{"formula": "CrPS₄", "sg": "C2/m, monoclinic", "xc": "r2SCAN+rVV10", "largest spin moment within a sphere [μB]": 2.72, "lab value": "ordered moment = 2.8 μB (for Cr, 3 K, neutron powder diffraction)"}